Cs2TeSe2 in Cmc21
functional: r2SCAN+rVV10
energy of formation: -1.04 eV per atom

Sr10Mg5W3Mo2O30 in I4/m
functional: DFT-r2SCAN
energy of formation: -2.97 eV per atom

Ti5Ta in P-62m
functional: DFT-r2SCAN
energy of formation: 0.06 eV per atom

normal spinel magnesium aluminate
functional: DFT-HSE06
energy of formation: -3.10 eV per atom
experimental value: formation enthalpy -2299.3 kJ/mol, or -3.4044 eV/atom (spinel, 298 K)

CeEuCu4Si4 in P4/mmm
functional: DFT-r2SCAN
energy of formation: -0.55 eV per atom

Ca2GaBiSb in Pmmn
functional: r2SCAN+rVV10
energy of formation: -0.76 eV per atom

BaMgIn in Pnma
functional: DFT-r2SCAN
energy of formation: -0.41 eV per atom

CsLaTa2O6 in Fm-3m
functional: SCAN
energy of formation: -2.89 eV per atom

TlSrI3 in Cmcm
functional: rev-vdW-DF2
energy of formation: -1.30 eV per atom

LiBaBiCl6 in P312
functional: DFT-r2SCAN
energy of formation: -1.93 eV per atom

MnAsSe in Pmn21
functional: DFT-r2SCAN
energy of formation: -0.46 eV per atom

SrScAg2 in P4/mmm
functional: MS-B86bl
energy of formation: -0.26 eV per atom

TiMn4Pd15 in P4/mmm
functional: DFT-r2SCAN
energy of formation: -0.42 eV per atom

Ta3Ti3Ge2 in R32, 1 + 1 superlattice
functional: SCAN+rVV10
remark: doubtful: it includes the strain energy of another functional's geometry
energy of formation: -0.35 eV per atom

RbNaBeI4 in P21/m
functional: r2SCAN+rVV10
energy of formation: -1.19 eV per atom

ScAu2Si in Cmcm
functional: DFT-PBEsol
energy of formation: -0.65 eV per atom

TiIrGe in P-6m2
functional: DFT (LDA)
energy of formation: -0.75 eV per atom

W4S3Se5 in P3m1
functional: SCAN+rVV10
energy of formation: -0.65 eV per atom

Co2TiGa in Fm-3m
functional: AM05
energy of formation: -0.56 eV per atom
experimental value: formation enthalpy -216.8 kJ/mol (powder, 298 K, high-temperature direct synthesis calorimetry)

Sr2AuCd3 in Imm2
functional: WC
energy of formation: -0.43 eV per atom

PdGeS in Pca21
functional: DFT-r2SCAN
energy of formation: -0.49 eV per atom

LaZr2Pd2 in I4/mmm
functional: DFT-PBEsol
energy of formation: -0.46 eV per atom

AgHgBr3 in Pmn21
functional: r2SCAN+rVV10
energy of formation: -0.47 eV per atom

BaCuScSeS2 in Cmcm
functional: DFT-r2SCAN
energy of formation: -1.81 eV per atom